| Compound | Symmetry | Case | Method | Remark | Result | measured |
|---|---|---|---|---|---|---|
| Ti4Nb3 | P21/m | - | DFT-r2SCAN | - | volumetric mass density 6.32 g/cm3 | - |
| orthorhombic RaCl2·H2O | Pnma | - | DFT-r2SCAN | - | V_zz at the Ra nucleus -11.1 ×10²¹ V/m²; electric field gradient asymmetry η at the radium nucleus 0.68; V_zz at the O nucleus -14.4 ×10²¹ V/m²; electric field gradient asymmetry η at the oxygen nucleus 0.81; abs(C_Q) for O 8.89 MHz; highest NQR transition frequency for O 2.43 MHz | - |
| tetragonal PbBiS2F | P4/nmm | - | r2SCAN+rVV10 | - | enthalpy of formation -1.14 eV atom⁻¹ | - |
| tetragonal CrAu4Mg3 intermetallic | I4/mmm | - | DFT-PBEsol | not the ground state | atomic volume 16.9 Å³ per atom | - |
| Ba2P2Se6 | P21/c | Cl on Se's site, site 4e at 0.15 0.2 0.96, in the growth that favours it most | r2SCAN+rVV10 with HSE06 band edges | - | formation energy in the +1 charge state with the Fermi level at the valence band maximum -0.01 eV; formation energy in the 0 charge state with the Fermi level at the valence band maximum 1.30 eV; formation energy in the -1 charge state with the Fermi level at the valence band maximum 2.83 eV | - |
| monoclinic FeAsSe | P2_1/c | (010) slab, thickness t = 5.8 Å | DFT-r2SCAN | - | calculated minimum direct band gap 0.450 eV | bulk FeAsSe (P21/c): band gap 0.6 eV (Arrhenius slope of resistivity) |
| tetragonal SrMgPdSn2 intermetallic | I-4m2 | - | DFT-r2SCAN | - | density of states at the Fermi energy 0.39 per eV per atom | - |
| hexagonal LiBaP (lithium barium phosphide) | P6_3/mmc | - | DFT-HSE06 | - | magnetization M 0.00 μB per atom | - |
| orthorhombic IrCo2GeSi2 | Amm2 | - | DFT-HSE06 | doubtful: it relaxed to a cell whose proportions differ from the given one's by over 8% | electronic density of states near the Fermi level (within about 0.2 eV) 0.227 states/eV per atom; spin polarization around the Fermi energy 45.49 %; max. atomic spin moment m_s 1.442 Bohr magnetons | - |
| trigonal Ni2AgCuAl6 intermetallic | P3m1 | strained +1.5% in shear between [0001] and [11-20] | DFT-PBEsol | - | electronic density of states near the Fermi level (within about 0.2 eV) 0.207 states/eV per atom; elastic strain energy 0.747 meV/atom; shear stress 1.121 GPa | - |
| tetragonal Ta3Li2 intermetallic | I4/mmm | - | r2SCAN+D3(BJ) | - | electronic density of states near the Fermi level (within about 0.4 eV) 0.664 states/eV per atom | - |
| monoclinic Sc2Hf2Zr3 intermetallic | C2/m | - | DFT-r2SCAN | - | density of states at the Fermi energy 0.92 per eV per atom | - |
| orthorhombic BaPdP2O7 | Pnma | - | DFT-HSE06 | - | calculated minimum direct band gap 2.73 eV; calculated band-gap energy (incl. SOC) 2.73 eV | - |
| rhombohedral Mg3Pd4 intermetallic | R-3 | - | DFT-r2SCAN | - | distance between the nearest magnesium and palladium atoms 2.67 Å; NN Pd–Pd separation 2.73 Å | - |
| tetragonal Sr5TeSe4 | I4/m | temperature: 600 K | r2SCAN+rVV10 | - | intragranular κ_lat along the a axis (grain size 100 nm) 2.6 W m⁻¹ K⁻¹; κ_L along b in a single 100 nm grain 2.6 W m⁻¹ K⁻¹; grain-interior phonon thermal conductivity parallel to c at 100 nm grain size 2.9 W m⁻¹ K⁻¹ | - |
| orthorhombic ReAl6 intermetallic | Cmcm | (110) slab, Al-terminated, with 2 Al beneath | DFT-r2SCAN | - | tensile surface stress τ averaged over in-plane directions 1.4 N/m | - |
| monoclinic AcGaSe2 (actinium gallium selenide) | P2_1/m | - | r2SCAN with spin–orbit coupling | - | valence-band spin-splitting energy 0.00 meV; spin-splitting coefficient α_VB 0.00 eV Å; conduction-band spin splitting Δ_c 0.00 meV; conduction band spin splitting parameter α_c 0.00 eV Å | - |
| Ca2MgPt4Ge3 | P-4m2 | - | DFT-r2SCAN | - | Drude plasma frequency 4.14 eV; rms Fermi velocity ⟨v_F²⟩^(1/2) 4.73 ×10⁵ m/s; product of resistivity and mean free path 14.4 ×10⁻¹⁶ Ω m²; lowest Drude plasma frequency 3.25 eV; plasma frequency along the direction where it is highest 4.51 eV; figure of merit ρλ along the optimal transport axis 11.6 ×10⁻¹⁶ Ω m² | - |
| triclinic AgP10 (silver phosphide) | P-1 | - | r2SCAN+rVV10 | - | pressure coefficient of the band gap dE_g/dP -127 meV/GPa; calculated V(dE_g/dV) 2.27 eV; calculated slope of the minimum direct gap vs. ln(V/V_0) 2.17 eV; bulk modulus of elasticity 17.9 GPa | - |
| Ga5AlP4Sb2 | Pmm2 | -1.5% biaxial strain in the (001) plane | B1WC | - | calculated minimum direct band gap 1.101 eV | - |
| VSbSe4 | C2/m | - | r2SCAN+rVV10 | - | elastic constant C11 32.3 GPa; elastic constant C12 11.1 GPa; elastic constant C13 18.0 GPa; elastic constant C22 111 GPa; elastic constant C23 29.5 GPa; elastic constant C33 127 GPa | - |
| cubic La2Pt2O7 (lanthanum platinum oxide) | Fd-3m | - | r2SCAN with spin–orbit coupling | The undoped crystal's own electrons and holes change the coefficient by 10 μV/K or more up to 10¹⁹ per cm³ at 900 K, and the second set's often at heavier doping and lower temperature too. Those values, of which some even have their sign reversed, hang on the gap, and on giving electrons and holes the same relaxation time. r2SCAN usually makes a gap too narrow. HSE06 gives these bands a gap of 2.43 eV; The holes are so heavy that they may hop rather than move in bands, which the calculation assumes | S_undoped(600 K) -881 μV K⁻¹; S_undoped(900 K) -601 μV K⁻¹ | - |
| orthorhombic BaMgZn2 intermetallic | Amm2 | - | DFT-PBEsol | without LO-TO splitting | ω_max(Γ) 203 1/cm | - |
| CuCr2O4 | Fd-3m | neutral H interstitial, 28-atom cell, from the pure elements | MS-B86bl | doubtful: it includes the strain energy of another functional's geometry | E_form 0.23 eV | - |